According to r2SCAN+D4, Mg3Zn2O5 in C2/m has a mean electronic relative permittivity of 3.608 and a long-wavelength refractive index (mean over directions) of 1.899.

At the LDA level, cubic IrAsSe in P213 shows a mean electronic relative permittivity of 17.65, a long-wavelength refractive index (mean over directions) of 4.201 and a birefringence (extraordinary less ordinary index) of 0.000.

According to PBEsol, tetragonal Na2Mg2PAs in P4mm (remark: doubtful) has a mean electronic relative permittivity of 7.537, a mean lattice thermal conductivity at 300 K of 1.974 W/(m K), a lattice thermal conductivity across the c axis at 300 K of 2.296 W/(m K), a lattice thermal conductivity along the c axis at 300 K of 1.332 W/(m K), a mean lattice thermal conductivity at 300 K with a single isotope of each element of 1.997 W/(m K) and a long-wavelength refractive index (mean over directions) of 2.745.

According to PBEsol, ZnHgTi2O6 in R3 has a mean electronic relative permittivity of 6.540, a long-wavelength refractive index (mean over directions) of 2.557 and a birefringence (extraordinary less ordinary index) of -0.191.

According to PBEsol, triclinic GaAlSTeSe in P1 has a mean electronic relative permittivity of 7.413 and a long-wavelength refractive index (mean over directions) of 2.723.

According to r2SCAN+D3(BJ), monoclinic Lu2Ga2SiGe3O14 in C2/m has a mean electronic relative permittivity of 4.134 and a long-wavelength refractive index (mean over directions) of 2.033.

According to PBEsol, trigonal BeCd3Te4 in P3m1 (remark: doubtful) has a mean electronic relative permittivity of 8.300 and a long-wavelength refractive index (mean over directions) of 2.881.

According to r2SCAN, K2CdThTe3S in Pm has a mean electronic relative permittivity of 5.377 and a long-wavelength refractive index (mean over directions) of 2.319.

At the PBEsol level, Ca7MgSeSTe6 in Pm shows a mean electronic relative permittivity of 4.999 and a long-wavelength refractive index (mean over directions) of 2.236.

According to r2SCAN, rhombohedral TlHF2 in R-3m has a mean electronic relative permittivity of 2.375, a long-wavelength refractive index (mean over directions) of 1.541 and a birefringence (extraordinary less ordinary index) of -0.021.

According to r2SCAN, MgCdHgS3 in Imm2 has a mean electronic relative permittivity of 5.618 and a long-wavelength refractive index (mean over directions) of 2.370.

According to r2SCAN, Sc2CuAgSe4 in Cm (at 3 GPa) (remark: doubtful) has a mean electronic relative permittivity of 9.752 and a long-wavelength refractive index (mean over directions) of 3.123.

At the LDA level, hexagonal KHI2 in P63/mmc shows a mean electronic relative permittivity of 2.809, a long-wavelength refractive index (mean over directions) of 1.676 and a birefringence (extraordinary less ordinary index) of 0.396.

According to r2SCAN+D3(BJ)-ATM, orthorhombic CdBeSSe in Pmn21 has a mean electronic relative permittivity of 5.625 and a long-wavelength refractive index (mean over directions) of 2.372.

According to PBEsol+U, delafossite CuGaO2 in R-3m (at 7.5 GPa) has a mean electronic relative permittivity of 5.212, a long-wavelength refractive index (mean over directions) of 2.283 and a birefringence (extraordinary less ordinary index) of -0.171.

According to PBEsol, NaScPb2O6 in R3 (+1% biaxial strain in the (10-10) plane, other dimensions held) (remark: doubtful) has a mean electronic relative permittivity of 6.536 and a long-wavelength refractive index (mean over directions) of 2.557.

According to PBEsol, tetragonal K3VO8 in I-42m (remark: doubtful) has a mean electronic relative permittivity of 2.972 and a long-wavelength refractive index (mean over directions) of 1.724.

At the r2SCAN level, CdTe (cadmium telluride) (ε_[110] = +3%, uniaxial) (remark: doubtful) shows a mean electronic relative permittivity of 7.577, a mean lattice thermal conductivity at 300 K of 6.067 W/(m K), a mean lattice thermal conductivity at 300 K with a single isotope of each element of 6.186 W/(m K) and a long-wavelength refractive index (mean over directions) of 2.753. Measurements on unstrained CdTe (F-43m) find an electronic permittivity of 7.21, a thermal conductivity of 7.5 W/(m K) (300 K) and a refractive index of 2.69 (at 5000 nm).

At the PBEsol level, tetragonal Cs2TeCl4IBr in I4mm shows a mean electronic relative permittivity of 3.916, a long-wavelength refractive index (mean over directions) of 1.979 and a birefringence (extraordinary less ordinary index) of 0.178.

At the EV93 level, NaLiTe in Pnma shows a mean electronic relative permittivity of 5.097 and a long-wavelength refractive index (mean over directions) of 2.258.

According to EV93, rhombohedral Sr3Ta2O8 in R-3m (with the lattice vectors of Ba3Ta2O8) has a mean electronic relative permittivity of 3.235, a long-wavelength refractive index (mean over directions) of 1.799 and a birefringence (extraordinary less ordinary index) of 0.036.

According to PBEsol, tetragonal AgBiSiSe4 in I-4 (remark: doubtful) has a mean electronic relative permittivity of 10.87 and a long-wavelength refractive index (mean over directions) of 3.296.

According to PBEsol, orthorhombic MgCd2SeTe2 in Imm2 (remark: doubtful) has a mean electronic relative permittivity of 7.367 and a long-wavelength refractive index (mean over directions) of 2.714.

According to HLE16, rhombohedral SrHfO3 (strontium hafnate) in R3c (with the lattice vectors of CaHfO3) has a mean electronic relative permittivity of 4.006, a long-wavelength refractive index (mean over directions) of 2.002 and a birefringence (extraordinary less ordinary index) of -0.004.

According to PBEsol, hexagonal BaSr5Zr6O18 in P-6m2 has a mean electronic relative permittivity of 4.477, a long-wavelength refractive index (mean over directions) of 2.116 and a birefringence (extraordinary less ordinary index) of -0.009.

At the LDA+U level, Rb2ZnCl4 in I4/mmm (on the lattice of Rb2CdCl4) shows a mean electronic relative permittivity of 2.762, a long-wavelength refractive index (mean over directions) of 1.662 and a birefringence (extraordinary less ordinary index) of -0.061.

According to r2SCAN+D3(BJ)-ATM, monoclinic Li2SrSnTeSe3 in Cm has a mean electronic relative permittivity of 5.739 and a long-wavelength refractive index (mean over directions) of 2.396.

According to N12, monoclinic Ra3Sr2CaSe3Te3 in Cm has a mean electronic relative permittivity of 5.764 and a long-wavelength refractive index (mean over directions) of 2.401.

According to PBEsol, trigonal BaCa2As2 in P-3m1 (with the lattice vectors of BaCa2P2) (remark: doubtful) has a mean electronic relative permittivity of 7.741 and a long-wavelength refractive index (mean over directions) of 2.782.

At the SG4 level, tetragonal SrCaB4C4 in I422 (remark: doubtful) shows a mean electronic relative permittivity of 14.88 and a long-wavelength refractive index (mean over directions) of 3.857.

According to SG4, cubic MgZrIrTl in F-43m (remark: doubtful) has a mean electronic relative permittivity of 22.00 and a long-wavelength refractive index (mean over directions) of 4.691.

According to r2SCAN, trigonal SrBeAsH in P3m1 has a mean electronic relative permittivity of 7.741 and a long-wavelength refractive index (mean over directions) of 2.782.